Formula, Space group, System, experiment, Method, Remark, Result
La₃HgN, Imma, ISPIN = 1, -, r2SCAN meta-GGA, -, formation energy -0.9 eV/atom
NaB₂F₇, C2, -, -, r2SCAN meta-GGA, -, magnetic moment 0.0 μB/atom
InGa₃, Pmc2₁, -, -, r2SCAN meta-GGA, -, density 6.25 g/cm³; cohesive energy 2.70 eV/atom; states at Fermi level 0.16 per eV per atom
Na₄GeO₃, Cc, -, -, r2SCAN meta-GGA, -, density 2.93 g/cm³; energy above competing phases 10 meV/atom; cohesive energy 3.67 eV/atom
antifluorite K2Se, Fm-3m, at 1 GPa, K2Se (Fm-3m) at ambient pressure: volume 37.69 Å³/atom (diffraction), GGA-PBEsol, -, volume 35 Å³/atom
B2 YMg, Pm-3m, -, formation enthalpy -25.3 kJ/mol (by calorimetry), GGA-PBE, -, formation energy -0.1 eV/atom
rock salt NaI, -, -, volume 33.90 Å³/atom (diffraction), LAK, -, volume 34 Å³/atom
Ti₃W₃P₂, Fmm2, -, -, GGA-PBE, -, volume 15 Å³/atom
GaAl₂P₂N, Cm, -, -, GGA-PBEsol, -, volume 16 Å³/atom
Be₂GaAsTe₂, P3m1, -, -, r2SCAN meta-GGA, -, formation energy -0.5 eV/atom
CrO₃, R3, -, "CrO3 (Ama2): cohesive energy 1733.6 kJ/mol (standard enthalpy of atomisation at 298 K); CrO3 (orthorhombic, Ama2): density 2.81 g/cm³", r²SCAN+rVV10, -, density 2.72 g/cm³; energy above competing phases 158 meV/atom; cohesive energy 4.61 eV/atom
LaTh₂B₂C₃, P2/m, -, -, "r²SCAN+rVV10, from the Fermi surface", -, mean plasma frequency 3.05 eV
skutterudite CoAs₃, -, -, -, r2SCAN meta-GGA, -, formation energy -0.3 eV/atom
Li2MgCl4, Pc, -, -, "r²SCAN, for one domain at 0 K", -, size of the longitudinal piezoelectric coefficient d along c 20.2 pC/N
Na₃GdCl₆, P2₁/c, -, -, r²SCAN+rVV10, the magnetic order is undecided, largest atomic moment 6.94 μB; magnetisation 0.33 T; lead of parallel spins over the best other order 0.0 meV per magnetic atom
InSbSe₃, R3m, "freestanding sheet, number of layers: 2", -, PBE+D3(BJ), doubtful, surface electron affinity 4.4 eV
Pd2SiGe, Pmc21, 1 + 1 superlattice, -, PET-OMAD-S (machine-learned potential), -, formation energy -0.6 eV/atom
HgCdTe2, P-4m2, -, -, GGA-PBEsol, -, bulk modulus 42 GPa
In3GaO6, R3, -, -, r2SCAN meta-GGA, doubtful: it includes the strain energy of another functional's geometry, formation energy -1.9 eV/atom
MgCdI₄, C2/m, "freestanding sheet, 1L nanosheet", -, PET-OMat-S+D3(BJ) (machine-learned potential), -, cleavage energy 0.2 J/m2
CsTl₇(TeO₃)₄, P1, -, -, r²SCAN+rVV10, -, magnetic moment 0.0 μB/atom
RbYS2, R-3m, -, -, HSE06 hybrid DFT, -, computed smallest direct gap 3.993 eV
CdNiF₆, R-3, temperature: 300, -, Boltzmann equation in PET-OMat (on a structure that the potential relaxed and DFT didn't), -, "mean lattice thermal conductivity at 300 K by the Boltzmann equation in a learned potential 2.80 W/(m K); lattice thermal conductivity in its best direction at 300 K by the Boltzmann equation in a learned potential 3.60 W/(m K); lattice thermal conductivity in its worst direction at 300 K by the Boltzmann equation in a learned potential 2.50 W/(m K); ratio of the best direction's lattice thermal conductivity to the worst's at 300 K by the Boltzmann equation in a learned potential 1.44; mean lattice thermal conductivity with one isotope of each element at 300 K by the Boltzmann equation in a learned potential 2.90 W/(m K); mean width of the phonons, as a share of their frequency, at 300 K by the Boltzmann equation in a learned potential 4.3 %"
CuF2, Pbca, -, -, "a learned potential, quasi-harmonic to first order, on a structure that the potential relaxed and DFT didn't", -, mean linear thermal expansion at 300 K by a learned potential 20.6 10⁻⁶/K; mean Grüneisen parameter at 300 K by a learned potential 1.16; thermal pressure coefficient at 300 K by a learned potential 3.71 MPa/K; thermal expansion along a at 300 K by a learned potential 4.3 10⁻⁶/K; thermal expansion along b at 300 K by a learned potential 13.6 10⁻⁶/K; thermal expansion along c at 300 K by a learned potential 43.8 10⁻⁶/K